Computed values

HSE06 gives potassium gold(III) chloride in #63 a theoretical VBM–CBM gap of 2.7 eV. HSE06 predicts that In2Ga2PSb3 in #115 (in the In2Al2PSb3 lattice) has a theoretical VBM–CBM gap of 0.4 eV. HSE06+D3 gives CABB double perovskite a theoretical VBM–CBM gap of 2.1 eV. Measurements on it find a band gap of 2.19 eV (double perovskite). HSE06 predicts that BaLaON in #26 has a theoretical VBM–CBM gap of 1.8 eV. r2SCAN predicts that RbLi2SeCl in I4mm has a theoretical VBM–CBM gap of 3.5 eV. r2SCAN gives YNiCuZn in #160 a theoretical VBM–CBM gap of 0.0 eV. HSE06 gives LiTaOsSn in #216 a theoretical VBM–CBM gap of 1.2 eV. GW (G0W0 from HSE06) gives lanthanum orthoniobate in #88 a theoretical VBM–CBM gap of 6.5 eV. When LaNbO4 (monoclinic fergusonite, C2/c) is measured, the band gap is 4.35 eV (powder, UV-vis diffuse reflectance). PBEsol predicts that Mo3AlCN in #164 (in the Ti3AlCN lattice) has a theoretical VBM–CBM gap of 0.0 eV. HSE06 predicts that Ba3FeS5 in #62 has a theoretical VBM–CBM gap of 0.0 eV. optB88-vdW gives Al2Te5 in #36 ((001) biaxial strain, ε = +2%) a theoretical VBM–CBM gap of 1.1 eV. r2SCAN+rVV10 predicts that CaI2·8H2O in #2 has a theoretical VBM–CBM gap of 4.3 eV. HSE06 predicts that SrPt4P6 in #15 has a theoretical VBM–CBM gap of 0.8 eV. r2SCANh gives bismuth selenide iodide in #62 a theoretical VBM–CBM gap of 2.4 eV. In experiments on it, the band gap is 1.29 eV (powder, diffuse reflectance). AM05 predicts that V5RuGe2 in #115 (-1.6% [100] uniaxial strain) has a theoretical VBM–CBM gap of 0.0 eV. HSE06 predicts that HgAlIO6 in #163 has a theoretical VBM–CBM gap of 2.6 eV. HSE06 predicts that PbGa8Si7O28 in #1 has a theoretical VBM–CBM gap of 4.3 eV. r2SCAN predicts that NaCaTlSi in #216 has a theoretical VBM–CBM gap of 0.2 eV. LDA predicts that Au2PBi in I-42d (on the lattice of In2PBi) has a theoretical VBM–CBM gap of 0.0 eV. r2SCAN+U gives MgFeGaO4 in #74 a theoretical VBM–CBM gap of 2.1 eV. HSE06 predicts that Ca3PbSe4 in #221 has a theoretical VBM–CBM gap of 1.4 eV. DD-r2SCANH+SOC predicts that MgAl2HfO6 in #146 has a theoretical VBM–CBM gap of 8.4 eV. HSE06 predicts that Ta3MoSe2S6 in Imm2 has a theoretical VBM–CBM gap of 0.1 eV. HSE06 predicts that lutetium hafnate pyrochlore has a theoretical VBM–CBM gap of 4.2 eV.